| Compound | Space group | System | Method | Remark | Result | observed |
|---|---|---|---|---|---|---|
| spinel CdCr2S4 | Fd-3m | - | HSE06 | - | electronic permittivity 7.30; refractive index 2.70; birefringence 0.000; reflectance below the gap 0.211; electronic polarisability 22.0 Å³ per formula unit | electronic permittivity 7 (normal cubic spinel, single crystal, 300 K, far-infrared reflectivity fit), refractive index 2.97 (polycrystal, at 1500 nm, hot-pressed) |
| α-BeO | - | - | HSE06+BSE | - | binding energy of the lowest direct exciton 0.703 eV; energy of the lowest bright exciton 8.820 eV; refractive index at 589 nm with excitons 1.798 | exciton binding energy 175 meV (wurtzite), refractive index 1.719 (hexagonal, 293 K) |
| NaCo₂Mo₂O₁₀H₃ | C2/m | (001) facet, terminated by O over half a plane of Na and Mo, from the bulk band edges | r2SCAN+U | - | surface ionization energy 6.80 eV | - |
| monoclinic LiBO₂ | - | - | r²SCAN | - | bulk modulus 62 GPa | - |
| CaHf₇S₁₂ | C2 | - | r²SCAN | - | shear modulus 50 GPa; Young's modulus 124 GPa | - |
| Ba₆Sr₅Mg | Immm | - | r²SCAN | - | nearest neighbours (Ba–Mg) 3.93 Å; nearest neighbours (Ba–Sr) 4.09 Å | - |
| CuNi₂O₄ | Fd3̄m | - | r2SCAN+U | - | plasma frequency 2.20 eV; rms Fermi velocity 1.66 ×10⁵ m/s; resistivity times mean free path 18.7 ×10⁻¹⁶ Ω m²; spin polarisation of current 100 % | - |
| CaTiAs₂ | R3̄m | - | r²SCAN | - | quadrupole coupling size (Ti) 8.50 MHz; highest NQR line (Ti) 1.82 MHz; field gradient Vzz (As) -2.83 ×10²¹ V/m²; field gradient's asymmetry (As) 0.00; quadrupole coupling size (As) 21.3 MHz; highest NQR line (As) 10.7 MHz | - |
| Li₂PtO₃ | C2/m | - | r²SCAN | - | volume 9.3 Å³ per atom | - |
| ZnGa₂Te₃S | P1 | conduction electrons | r2SCAN + spin-orbit coupling | - | Seebeck coefficient at 900 K (doping 1e+18 per cm³) -512 μV/K; Seebeck coefficient at 900 K (doping 1e+19 per cm³) -322 μV/K; Seebeck coefficient at 900 K (doping 1e+20 per cm³) -180 μV/K; Seebeck coefficient at 900 K (doping 1e+21 per cm³) -96 μV/K | - |
| HgCdSe₂ | R3m | - | r2SCAN+rVV10 | - | percent change of axes for 1 percent of volume (a) 0.33; percent change of axes for 1 percent of volume (c) 0.34 | - |
| La₂ScPt₄Zn₃ | P4̄m2 | - | r²SCAN | - | unscreened plasma energy of free electrons 3.54 eV; least unscreened plasma energy over polarisations 2.85 eV; lowest plasmon 11.30 eV; plasmonic quality −ε1/ε2 at 633 nm 0.26; sunlight absorbed by an opaque piece 41 %; daylight through a 10 nm film 33 % | - |
| Ta2PdSi2 | Immm | - | PBEsol | - | volume 14.9 Å³ per atom | - |
| Zn₃BeTe₄ | I4̄2m | Zn antisite on the Be site, in the growth that favours it most | r2SCAN+rVV10 with HSE06 band edges | - | formation energy with Fermi level at valence band top (charge 0) 0.04 eV; formation energy with Fermi level at valence band top (charge -1) 3.29 eV; formation energy with Fermi level at valence band top (charge -2) 5.65 eV | - |
| Si₂N₂O | Cmc2₁ | complex of B replacing Si and P replacing Si | HSE06 | some electrons of B_Si–P_Si(-4) may be the host's own; B_Si–P_Si(-4) may not be converged; the host may rearrange around B_Si–P_Si(-4); some electrons of P_Si(-3) may be the host's own | binding energy (positive if they attract) (Fermi level at the conduction band's bottom) -1.16 eV | - |
| MgCd₄S₃Te₂ | R3m | - | mTASK | - | calculated smallest direct gap 1.776 eV | - |